DFT results

| compound | symmetry | system | method | remark | result | measured |
|---|---|---|---|---|---|---|
| TiSOCl6 | P-1, no. 2 | - | rev-vdW-DF2 | - | directionally averaged hole effective mass (harmonic mean) 2.471 m_0 | - |
| Ta-W compound Ta5W3 | P4/mmm, no. 123 | - | r²SCAN | - | average volume of tantalum atoms by Bader partitioning 15.9 Å^3; average volume of tungsten atoms by Bader partitioning 19.2 Å^3 | - |
| Ga6As5Sb | Pm, no. 6 | - | GFN1-xTB (tight binding) | - | average volume per atom 24.9 Å^3/atom | - |
| MnO3Cl | Cmc21 | - | r2SCAN+D3(BJ) | - | average volume per atom 16.8 Å^3/atom | - |
| Sb2Se3 | R-3c | (0001) surface, ending in Sb over 3 Se, from the bulk band edges | HSE | - | VBM depth below vacuum 4.68 eV | Sb2Se3 (orthorhombic, Pbnm setting, Pnma): surface ionisation energy 5.13 eV ((100) face, XPS valence band edge and secondary electron cut-off) |
| Mg2Rh5Ge (magnesium rhodium germanide) | Pbam, no. 55 | - | r²SCAN | - | plasma energy 2.75 eV; rms electron group velocity at EF 2.41 ×10⁵ m/s; ρλ 17.2 ×10⁻¹⁶ Ω m²; lowest Drude plasma frequency 2.68 eV; Drude plasma energy (maximum over directions) 2.82 eV; product of resistivity and electron mean free path along the most favourable axis 16.3 ×10⁻¹⁶ Ω m² | - |
| In2BP3O12 | P63/m, no. 176 | mobile holes (h⁺) | r2SCAN + SOC | The holes are so heavy that they may hop rather than move in bands, which the calculation assumes | maximum S²σ/τ at 300 K 6.3 ×10¹⁰ W/(m K² s); maximum S²σ/τ at 600 K 6.8 ×10¹⁰ W/(m K² s); maximum S²σ/τ at 900 K 6.7 ×10¹⁰ W/(m K² s) | - |
| AlBi2S4Cl | C2/m, no. 12 | - | PET-OMAD-S (machine-learned potential) | - | VRH shear modulus G 21.81 GPa; E_VRH 53.32 GPa; Voigt-Reuss-Hill Poisson ratio ν_VRH 0.222; polycrystalline longitudinal sound velocity 3.272 km/s; polycrystalline shear wave velocity 1.955 km/s; Debye temperature ΘD from the average sound velocity 229.4 K | - |
| La2Rh3ZnAs4 (lanthanum rhodium zinc arsenide) | P-4m2, no. 115 | - | r²SCAN | - | ρλ along the worst axis 30.1 ×10⁻¹⁶ Ω m² | - |
| Y2BaGeN4 | Cmcm, no. 63 | calculated at 600 K | r²SCAN | - | phononic part of the thermal conductivity for heat flow along the crystallographic a axis 4.5 W/(m·K); κ_lat (b axis) 3.1 W/(m·K); lattice thermal conductivity along the c axis 3.4 W/(m·K) | - |
| a-Ga2Hf2O7/GaN | - | - | r2SCAN with hybrid band edges | a learned potential made the glass; this method failed a lab check: barrier for electrons | conduction-edge offset (Ga2Hf2O7 relative to GaN) 1.56 eV | - |
| CaY2O2 (calcium yttrium oxide) | I4/mmm, no. 139 | - | r2SCAN+rVV10 | - | bulk modulus 44 GPa | - |
| bilayer with MoSi2N4 on top of BiOI | - | - | HSE06 with r2SCAN's spin-orbit shift | - | calculated band gap of BiOI 2.01 eV; calculated band gap of MoSi2N4 2.40 eV | - |
| Mn6Ge5 (manganese germanide) | C2/m, no. 12 | - | r²SCAN | - | magnetic moment 0.15 μB/atom | - |
| Ca-Mg-Al compound CaMg6Al | Amm2, no. 38 | - | r²SCAN | - | average volume of calcium atoms by Bader partitioning 15.6 Å^3; average volume of magnesium atoms by Bader partitioning 20.3 Å^3; average volume of aluminum atoms by Bader partitioning 50.3 Å^3 | - |
| Zr-Ti-Pd compound ZrTiPd | P4/nmm, no. 129 | - | HSE | - | minimum optical phonon frequency ω_min at the Γ point (imaginary modes negative) 82.48 cm^-1 | - |
| Rh5Zn | Cmmm | - | r²SCAN | - | σ_abs/V for a small spherical nanoparticle in water at λ = 400–700 nm 8.6 μm²/μm³; σ_abs/V for a small spherical nanoparticle in water at λ = 700–1350 nm 1.9 μm²/μm³ | - |
| Cs2K3NaBr6 (cesium potassium sodium bromide) | C2/m, no. 12 | - | HSE | - | calculated direct gap Eg^dir 5.40 eV; calculated band gap including spin-orbit coupling 5.24 eV; calculated lowest direct energy gap with spin–orbit effects 5.24 eV | - |
| Sc2ZnSnO6 | R3 | - | GW (G0W0@r2SCAN) | - | calculated minimum vertical band gap 5.152 eV | - |
| potassium tellurate(VI) | Fddd, no. 70 | - | r2SCAN shifted to the HSE06 gap | - | refractive index n along [100] at λ = 589 nm 1.63; refractive index at 589 nm for light polarized along b 1.65; refractive index nc at 589 nm 1.62 | - |
| orthorhombic ruthenium diboride | - | under biaxial strain of +0.5% in the (010) plane | r²SCAN | - | intrinsic resistivity at 300 K 30.0 uOhm cm | unstrained RuB2 (orthorhombic layered, puckered boron honeycomb, Pmmn): resistivity 22.5 μΩ cm (315 K, electrical transport) |
| Ba-La-In compound BaLaIn4 | F-43m, no. 216 | - | r²SCAN | - | absorptive part of the interband relative permittivity at 0.5 eV 60; absorptive part of the interband relative permittivity at 0.75 eV 59; absorptive part of the interband relative permittivity at 1 eV 54; absorptive part of the interband relative permittivity at 1.25 eV 40; absorptive part of the interband relative permittivity at 1.5 eV 24; absorptive part of the interband relative permittivity at 2 eV 18 | - |
| LaAuSe2 (lanthanum gold selenide) | Pbcm, no. 57 | - | r2SCAN+rVV10 shifted to the HSE06 gap | - | long-wavelength limit of the optical refractive index n∞ 3.10; ε_inf 9.62; n(589 nm) 3.70; zero-frequency electronic birefringence Δn(0) 0.242; refractive-index anisotropy at 589 nm 0.555; energy at which direct absorption first reaches 1 per micrometre 1.99 eV | - |
| TiGe2(010)/Ge(001) interface with Ga substituted for Ge | - | 1.24×10¹⁴ cm⁻² | r²SCAN | the Fermi level reaches a band edge; an idealized interface; this method failed its lab check | n-type Schottky barrier ΦBn 0.38 eV; φB,p -0.03 eV | - |